Simulation summary

- monoclinic KNa2Tl3F6 in C2/m: HSE06 computed band gap 3.68 eV
- tetragonal Ba5Sr4 in I4/mmm: r2SCAN resistivity times mean free path along worst axis 77.8 ×10⁻¹⁶ Ω m², spin polarisation of current 30 %
- Cu2P7 in C2/m: r2SCAN electron mass (at 31° from the normal to the ab plane) 0.55 m_e, electron mass (at 31° from a) 1.2 m_e, electron mass (along b) 1.5 m_e
- tetragonal NiRhPt in I4mm: r2SCAN states at the Fermi level per eV per atom of its element (Ni 3d) 1.19, states at the Fermi level per eV per atom of its element (Rh 4d) 0.92, states at the Fermi level per eV per atom of its element (Pt 5d) 0.54
- Na2LaBiTe4 in P2/m: HSE06 computed band gap 1.79 eV
- M-type holmium tantalate, N atom occupying an O lattice site (NO), at (0.24, 0.47, 0.21), Wyckoff 8f: r2SCAN with HSE06 band edges (remark: 4f levels left out) transition level above valence band (+3/+2) 0.95 eV, transition level below conduction band (+3/+2) 4.76 eV, transition level above valence band (0/-1) 1.88 eV, transition level below conduction band (0/-1) 3.84 eV
- rhombohedral Zn2ScSbO6 in R3: r2SCAN nearest neighbours (Sb–O) 1.98 Å, nearest neighbours (Zn–O) 1.99 Å, nearest neighbours (Sc–O) 2.07 Å
- tetragonal BaDy2PdO5 in P4/mbm, electrons: r2SCAN+SOC Seebeck coefficient at 300 K (doping 1e+18 per cm³) -744 μV/K, Seebeck coefficient at 300 K (doping 1e+19 per cm³) -546 μV/K, Seebeck coefficient at 300 K (doping 1e+20 per cm³) -348 μV/K, Seebeck coefficient at 300 K (doping 1e+21 per cm³) -155 μV/K
- BaAlF5 in P212121: r2SCAN shifted to the HSE06 gap refractive index at 589 nm (along a) 1.48, refractive index at 589 nm (along b) 1.48, refractive index at 589 nm (along c) 1.49
- cubic Fr2KInBr6 in Fm-3m: r2SCAN+SOC valence spin splitting 0.00 meV, valence spin splitting coefficient α 0.00 eV Å, conduction spin splitting 0.00 meV, conduction spin splitting coefficient α 0.00 eV Å
- tetragonal Cd4ZnSeTe4 in I-4m2, -1.5% biaxial strain parallel to (001): r2SCAN lowest optical phonon at the zone centre (negative if imaginary) 28.74 cm⁻¹
- triclinic Ge7Si25 in P1: r2SCAN (remark: signs depend on the cell's orientation) piezoelectric stress coefficient (e11) 0.00 C/m², piezoelectric stress coefficient (e12) 0.00 C/m², piezoelectric stress coefficient (e13) 0.00 C/m², piezoelectric stress coefficient (e14) 0.00 C/m², piezoelectric stress coefficient (e15) 0.00 C/m², piezoelectric stress coefficient (e16) 0.00 C/m²
- TlGdSe2 in R-3m, at 300 K: r2SCAN+rVV10 frequency below which heat is carried (50%) 39 cm-1, frequency below which heat is carried (90%) 142 cm-1
- trigonal Zn2SeS in P3m1, Mn atom occupying a Zn lattice site (MnZn), Wyckoff 1b, x = 1/3, y = 2/3, z = 0.48, at the chemical potential limit most favourable to the defect: r2SCAN with HSE06 band edges formation energy with Fermi level at valence band top (charge -1) 3.51 eV
- orthorhombic La4PtTe3 in Cmmm: r2SCAN+rVV10 electrons per atom (filled shells, Te 5s) 1.6, band centre from the Fermi level (filled shells, Te 5s) -11.87 eV, electrons per atom (filled shells, Te 5p) 4.4, band centre from the Fermi level (filled shells, Te 5p) -3.60 eV
- monoclinic zinc molybdate: r2SCAN electron Frohlich coupling 2.27, electron polaron binding 150 meV, electron polaron mass 2.0 m_e, mean longitudinal polar phonon 64 meV
- cubic Sc2AgIn in Fm-3m: r2SCAN elastic constant (C11) 113 GPa, elastic constant (C12) 65.5 GPa, elastic constant (C44) 56.3 GPa
- half-Heusler TaFeSb, +0.8% biaxial strain parallel to (111): r2SCAN lowest optical phonon at the zone centre (negative if imaginary) 177.7 cm⁻¹, mean lattice thermal conductivity at 300 K 28.43 W/(m K), lattice thermal conductivity across the c axis at 300 K 28.41 W/(m K), lattice thermal conductivity along the c axis at 300 K 28.48 W/(m K), mean lattice thermal conductivity at 300 K with a single isotope of each element 28.70 W/(m K); vs observed: unstrained TaFeSb (F-43m): thermal conductivity = 8.8 W/(m K) (polycrystal, 295 K, laser flash)
- CaLa2Pd3 in P4/mmm: r2SCAN unscreened plasma energy of free electrons 4.68 eV, least unscreened plasma energy over polarisations 4.60 eV, lowest plasmon 10.80 eV, plasmonic quality −ε1/ε2 at 633 nm 0.15, sunlight absorbed by an opaque piece 45 %, daylight through a 10 nm film 30 %
- Fe2ZrAl in Pmma: r2SCAN field gradient Vzz (Zr) 6.22 ×10²¹ V/m², field gradient's asymmetry (Zr) 0.53, quadrupole coupling size (Zr) 26.5 MHz, highest NQR line (Zr) 7.57 MHz, field gradient Vzz (Al) 1.81 ×10²¹ V/m², field gradient's asymmetry (Al) 0.30
- tetragonal Tl2ZnSiTe4 in I-42m: HSE06 mean electron effective mass 0.42 m_e
- monoclinic AlGa3N4(010) [wurtzite (11-20)]/kesterite-type Cu2ZnSnS4(100) junction: r2SCAN+rVV10 work of separation 0.946 J/m², shortest distance across 1.80 Å, interface dipole -0.678 eV
- orthorhombic RhGa2Ge in Cmcm: r2SCAN unscreened plasma energy of free electrons 3.82 eV, least unscreened plasma energy over polarisations 2.86 eV, lowest plasmon 16.92 eV, plasmonic quality −ε1/ε2 at 633 nm 0.05, sunlight absorbed by an opaque piece 41 %, daylight through a 10 nm film 17 %
- cubic OsAl31 in Pm-3m: r2SCAN density 3.38 g/cm³, energy above competing phases 25 meV/atom, states at Fermi level 0.33 per eV per atom